Sn3Sb2Te in Fddd by r2SCAN+rVV10 → E_above_hull 24 meV atom⁻¹, cohesive energy per atom 3.16 eV per atom, DOS at the Fermi level 0.46 per eV per atom, band-structure Sommerfeld coefficient γ_band 6.48 mJ/(mol K²), density 6.90 g cm⁻³, formation energy per atom including spin-orbit coupling -0.075 eV per atom
PrVGe3 in P63/mmc by DFT (r2SCAN) → E_above_hull 0.0 meV atom⁻¹, DOS at the Fermi level 0.14 per eV per atom, band-structure Sommerfeld coefficient γ_band 1.65 mJ/(mol K²), density 7.00 g cm⁻³, net magnetic moment excluding 4f moments 0.00 μB per formula unit
Pd2SnSb in P-6m2 by DFT (r2SCAN) → E_above_hull 0.0 meV atom⁻¹, cohesive energy per atom 3.97 eV per atom, DOS at the Fermi level 0.35 per eV per atom, band-structure Sommerfeld coefficient γ_band 3.32 mJ/(mol K²), density 9.27 g cm⁻³, formation energy per atom including spin-orbit coupling -0.465 eV per atom
Hf2PdV in P4/mmm by DFT (r2SCAN) → E_above_hull 12 meV atom⁻¹, cohesive energy per atom 5.75 eV per atom, DOS at the Fermi level 0.83 per eV per atom, band-structure Sommerfeld coefficient γ_band 7.80 mJ/(mol K²), density 11.86 g cm⁻³, formation energy per atom including spin-orbit coupling -0.379 eV per atom
TiV3W4 in Pmmm by DFT (r2SCAN) → E_above_hull 61 meV atom⁻¹, cohesive energy per atom 6.34 eV per atom, DOS at the Fermi level 1.03 per eV per atom, band-structure Sommerfeld coefficient γ_band 19.36 mJ/(mol K²), density 13.17 g cm⁻³, formation energy per atom including spin-orbit coupling -0.012 eV per atom
CrMo3Nb4 in P4/mmm by DFT (r2SCAN) → E_above_hull 68 meV atom⁻¹, cohesive energy per atom 5.80 eV per atom, DOS at the Fermi level 0.72 per eV per atom, band-structure Sommerfeld coefficient γ_band 13.60 mJ/(mol K²), density 9.07 g cm⁻³
BaCu8P4 in I4/m by DFT (r2SCAN) → E_above_hull 0.0 meV atom⁻¹, cohesive energy per atom 3.95 eV per atom, DOS at the Fermi level 0.29 per eV per atom, band-structure Sommerfeld coefficient γ_band 9.0 mJ/(mol K²), density 6.48 g cm⁻³
LaRuAl5 in P4/mmm by DFT (r2SCAN) → E_above_hull 133 meV atom⁻¹, cohesive energy per atom 4.50 eV per atom, DOS at the Fermi level 0.33 per eV per atom, band-structure Sommerfeld coefficient γ_band 5.46 mJ/(mol K²), density 4.56 g cm⁻³
Au2BaCaSr in C2/m by DFT (r2SCAN) → E_above_hull 33 meV atom⁻¹, cohesive energy per atom 3.23 eV per atom, DOS at the Fermi level 0.50 per eV per atom, band-structure Sommerfeld coefficient γ_band 5.85 mJ/(mol K²), density 6.11 g cm⁻³, formation energy per atom including spin-orbit coupling -0.678 eV per atom
Bi2La6Mn in P-62m by r2SCAN+rVV10 → E_above_hull 24 meV atom⁻¹, cohesive energy per atom 4.37 eV per atom, DOS at the Fermi level 0.66 per eV per atom, band-structure Sommerfeld coefficient γ_band 14.04 mJ/(mol K²), density 7.13 g cm⁻³, formation energy per atom including spin-orbit coupling -0.587 eV per atom
TaSb2 in C2/m by DFT (r2SCAN) → E_above_hull 0.0 meV atom⁻¹, cohesive energy per atom 4.53 eV per atom, DOS at the Fermi level 0.11 per eV per atom, band-structure Sommerfeld coefficient γ_band 0.81 mJ/(mol K²), density 10.33 g cm⁻³, formation energy per atom including spin-orbit coupling -0.180 eV per atom [measured: Sommerfeld coefficient = 1.2 mJ/(mol K²) (below 10 K, from the heat capacity, on a single crystal)]
Ni5Sn in C2/m by DFT (r2SCAN) → E_above_hull 56 meV atom⁻¹, cohesive energy per atom 4.45 eV per atom, DOS at the Fermi level 1.05 per eV per atom, band-structure Sommerfeld coefficient γ_band 14.88 mJ/(mol K²), density 9.58 g cm⁻³, formation energy per atom including spin-orbit coupling -0.033 eV per atom
Mn2P5O15 in P2/c by r2SCAN+U → E_above_hull 32 meV atom⁻¹, DOS at the Fermi level 0.13 per eV per atom, band-structure Sommerfeld coefficient γ_band 6.8 mJ/(mol K²), density 3.06 g cm⁻³
Au3AlSn in C2/m by DFT (r2SCAN) → E_above_hull 78 meV atom⁻¹, cohesive energy per atom 3.59 eV per atom, DOS at the Fermi level 0.36 per eV per atom, band-structure Sommerfeld coefficient γ_band 4.25 mJ/(mol K²), density 11.54 g cm⁻³, formation energy per atom including spin-orbit coupling -0.177 eV per atom
AlFe2GaRh2Zr2 in P-4m2 by DFT (r2SCAN) → E_above_hull 137 meV atom⁻¹, cohesive energy per atom 5.32 eV per atom, DOS at the Fermi level 0.38 per eV per atom, band-structure Sommerfeld coefficient γ_band 7.12 mJ/(mol K²), density 8.12 g cm⁻³
Sr3Au8Ga3 in C2/m by DFT (r2SCAN) → E_above_hull 24 meV atom⁻¹, cohesive energy per atom 3.57 eV per atom, DOS at the Fermi level 0.39 per eV per atom, band-structure Sommerfeld coefficient γ_band 12.9 mJ/(mol K²), density 11.22 g cm⁻³, formation energy per atom including spin-orbit coupling -0.626 eV per atom
Al3Ni2Ru in P4/mmm by DFT (r2SCAN) → E_above_hull 33 meV atom⁻¹, cohesive energy per atom 5.11 eV per atom, DOS at the Fermi level 0.32 per eV per atom, band-structure Sommerfeld coefficient γ_band 4.56 mJ/(mol K²), density 6.72 g cm⁻³
Ag2InSe4Sn in Pmn21 by r2SCAN+rVV10 → E_above_hull 89 meV atom⁻¹, cohesive energy per atom 3.25 eV per atom, DOS at the Fermi level 0.20 per eV per atom, band-structure Sommerfeld coefficient γ_band 3.76 mJ/(mol K²), density 5.65 g cm⁻³, formation energy per atom including spin-orbit coupling -0.335 eV per atom
Al8GaRh2 in C2/m by DFT (r2SCAN) → E_above_hull 50 meV atom⁻¹, cohesive energy per atom 4.32 eV per atom, DOS at the Fermi level 0.24 per eV per atom, band-structure Sommerfeld coefficient γ_band 6.2 mJ/(mol K²), density 4.81 g cm⁻³
Sr2Rh3AgBi4 in P-4m2 by r2SCAN+rVV10 → E_above_hull 81 meV atom⁻¹, cohesive energy per atom 3.89 eV per atom, DOS at the Fermi level 0.66 per eV per atom, band-structure Sommerfeld coefficient γ_band 15.6 mJ/(mol K²), density 9.63 g cm⁻³, formation energy per atom including spin-orbit coupling -0.376 eV per atom
Ir2Sr4Zn3 in C2/m by DFT (r2SCAN) → E_above_hull 54 meV atom⁻¹, cohesive energy per atom 3.16 eV per atom, DOS at the Fermi level 0.52 per eV per atom, band-structure Sommerfeld coefficient γ_band 11.07 mJ/(mol K²), density 6.40 g cm⁻³, formation energy per atom including spin-orbit coupling -0.278 eV per atom
P4S3Y8 in C2/m by DFT (r2SCAN) → E_above_hull 18 meV atom⁻¹, cohesive energy per atom 5.65 eV per atom, DOS at the Fermi level 0.43 per eV per atom, band-structure Sommerfeld coefficient γ_band 15.2 mJ/(mol K²), density 4.43 g cm⁻³
NiPdTe3 in Pm by DFT (r2SCAN) → E_above_hull 91 meV atom⁻¹, cohesive energy per atom 3.31 eV per atom, DOS at the Fermi level 0.48 per eV per atom, band-structure Sommerfeld coefficient γ_band 5.60 mJ/(mol K²), density 7.69 g cm⁻³, formation energy per atom including spin-orbit coupling -0.192 eV per atom
Ge3S2TeY6 in C2/m by r2SCAN+rVV10 → E_above_hull 54 meV atom⁻¹, cohesive energy per atom 5.50 eV per atom, DOS at the Fermi level 0.15 per eV per atom, band-structure Sommerfeld coefficient γ_band 4.3 mJ/(mol K²), density 5.27 g cm⁻³, formation energy per atom including spin-orbit coupling -1.591 eV per atom